Computed values

## V5CuOs4 in No. 123
r²SCAN-L results
density of states within about 0.2 eV of the Fermi energy: 1.264 states/eV per atom

## PtWS4 in No. 166
DFT-LDA results
density of states within about 0.2 eV of the Fermi energy: 0.206 states/eV per atom

## RbMnAs in No. 129
rev-vdW-DF2 results
remark: doubtful: this method may have relaxed the cell to another structure than the given one
density of states within about 0.2 eV of the Fermi energy: 0.430 states/eV per atom
largest on-site spin moment: 3.279 μ_B
magnetocrystalline anisotropy energy (MAE, easy axis positive): 0.092 meV atom⁻¹
K_u: 0.483 MJ/m³
M_orb for the most magnetic atomic species: 0.023 μ_B
observed: ordered moment = 4.05 μB (powder, for Mn, 10.6 K, neutron diffraction)

## ScHf2Cu3 in No. 123
AM05 results
density of states within about 0.2 eV of the Fermi energy: 1.213 states/eV per atom

## Y2LaCu in No. 99
r2SCAN meta-GGA results
density of states within about 0.2 eV of the Fermi energy: 1.452 states/eV per atom
mean magnitude of the group velocity on the Fermi surface: 2.530 10⁵ m/s
ħω_p (directional average): 3.496 eV
in-plane Drude plasma frequency: 3.945 eV
ω_p ∥ c: 2.355 eV
orientation-averaged ρλ product: 12.87 10⁻¹⁶ Ω m²

## Sc3Cu2Zn in P4/mmm
rMS-RPBEl results
density of states within about 0.2 eV of the Fermi energy: 0.662 states/eV per atom

## SmAgPb in P63mc, (10-10) surface, 8.5 Å film
DFT (PBEsol) results
remark: doubtful
density of states within about 0.2 eV of the Fermi energy: 3.865 states/eV per atom

## NbCu2 in No. 191, (10-10) face, film 11.0 angstroms in thickness
r2SCAN meta-GGA results
density of states within about 0.2 eV of the Fermi energy: 0.654 states/eV per atom

## Ba2PtCuSb2 in No. 187, under biaxial strain of -3% in the (0001) plane
DFT (PBEsol) results
density of states within about 0.2 eV of the Fermi energy: 0.334 states/eV per atom
energy relative to the unstrained structure: 28.50 meV atom⁻¹
mean in-plane normal stress in the tension-positive convention: -5.545 GPa

## CdGaAsO in No. 160
DFT-LDA results
density of states within about 0.2 eV of the Fermi energy: 0.106 states/eV per atom

## Ti2MoAl3 in Cmmm
optB88-vdW results
density of states within about 0.2 eV of the Fermi energy: 0.688 states/eV per atom

## TiPt2 in No. 63
r2SCAN meta-GGA results
density of states within about 0.2 eV of the Fermi energy: 0.789 states/eV per atom
arithmetic mean of the Voigt and Reuss shear moduli: 37.60 GPa
Young's modulus (Voigt–Reuss–Hill average): 106.7 GPa
Poisson's ratio (Hill): 0.419
v_L (polycrystal): 4.138 km/s
polycrystalline transverse sound velocity: 1.547 km/s

## TaNi2Ag in P4/mmm, on the lattice of VNi2Ag
DFT-LDA results
density of states within about 0.2 eV of the Fermi energy: 0.689 states/eV per atom

## CrAg5 in No. 65
DFT (PBEsol) results
density of states within about 0.2 eV of the Fermi energy: 0.356 states/eV per atom
spin polarization around the Fermi energy: -10.43 %
largest on-site spin moment: 3.722 μ_B

## ScAg5 in No. 12
HSE06 hybrid DFT results
density of states within about 0.2 eV of the Fermi energy: 0.392 states/eV per atom

## TiRhCu2 in No. 123
HISS results
density of states within about 0.2 eV of the Fermi energy: 0.634 states/eV per atom
mean magnitude of the group velocity on the Fermi surface: 3.206 10⁵ m/s